Task: estimate the r2SCAN result for MgSn₅Se₆ (C2/m) ([100]–[010] shear strain: +1.8%).
Answer: theoretical E_gap 0.28 eV

Task: estimate the r2SCAN result for SiSe2O6 (P21/c).
Answer: theoretical E_gap 5.09 eV

Q: What does HSE06 give for Ca₄Sb₂Te (I4̄2d)?
A: The theoretical E_gap is 1.87 eV.

In experiments on YB2 (P6/mmm), the band gap is 0 eV (metallic, no gap).
Q: What does HSE06 give for AlB2-type YB₂ (P6/mmm)?
A: The theoretical E_gap is 0.00 eV.

Task: estimate the HSE06 result for C10H8N2O4 (C2/c).
Answer: theoretical E_gap 3.66 eV

When bulk Ni (Fm-3m) is measured, the band gap is 0 eV (a metal, no gap).
Task: estimate the WC result for the (110) fcc Ni surface (7.3 Å thick film).
Answer: theoretical E_gap 0.00 eV

Task: estimate the HSE06 result for 1T-MnSe₂ (P3̄m1) (under biaxial strain of +0.75% in the (0001) plane).
Answer: theoretical E_gap 0.00 eV

Task: estimate the an optimally tuned hybrid with spin-orbit coupling result for In₂Ga₄O₉ (P3̄c1).
Answer: theoretical E_gap 4.41 eV

Task: estimate the sX-LDA result for O (P4₂/mnm) (at 2 gigapascals).
Answer: theoretical E_gap 5.12 eV

Q: What does HSE06 give for Ba₃AlAs₃ (Pnma)?
A: The theoretical E_gap is 1.00 eV.

Task: estimate the GW (G0W0 from r2SCAN) result for BaSr₂O₃ (P3̄m1).
Answer: theoretical E_gap 4.84 eV

Task: estimate the HSEsol result for RuCu₃Al₆ (P3m1).
Answer: theoretical E_gap 0.00 eV

Q: What does DD-r2SCANH with spin-orbit coupling give for Mg₁₅Te₄Se₁₁ (P3̄m1)?
A: The theoretical E_gap is 1.20 eV.

Q: What does r2SCAN give for ZnRe₂N₄ (P6₃/mmc)?
A: The theoretical E_gap is 0.53 eV.

Task: estimate the DSH result for NaSr2AcSe4 (P2/m).
Answer: theoretical E_gap 3.09 eV

In the lab, unstrained CuInS2 (I-42d) shows a band gap of 1.56 eV (powder, optical transmission).
Task: estimate the PBEsol result for CuAu-ordered CuInS₂ (P4̄m2) (uniaxially strained by -0.5% along [110]).
Answer: theoretical E_gap 0.00 eV

Task: estimate the HSE06 result for Nb₃V₂Te₄ (Cm).
Answer: theoretical E_gap 0.00 eV

Q: What does HSE06 give for Ca2In3GaTe8 (Pm)?
A: The theoretical E_gap is 1.41 eV.

Q: What does optB86b-vdW give for ordered ZrBr₂.₅Cl₀.₅ (Amm2) (remark: doubtful: the gap is so narrow that the bands may be crossed or inverted)?
A: The theoretical E_gap is 0.11 eV.

Q: What does HSE06 give for PdS₂O₅ (C2/c) (under biaxial strain of +2.4% in the (010) plane)?
A: The theoretical E_gap is 2.51 eV.

Task: estimate the PBE0 result for BaSn₂Te₃ (P3̄m1) (uniaxial strain ∥ [0001]: +2.4%, transverse dimensions constant).
Answer: theoretical E_gap 1.42 eV

Task: estimate the HSE06 result for RbK₂Cu₃P₂ (R3̄m).
Answer: theoretical E_gap 2.07 eV

Q: What does r2SCAN+D3 give for EuSe2 (I4/mcm)?
A: The theoretical E_gap is 0.00 eV.

Task: estimate the HSE06 result for ScTi₂TaC₄ (I4/mmm).
Answer: theoretical E_gap 0.00 eV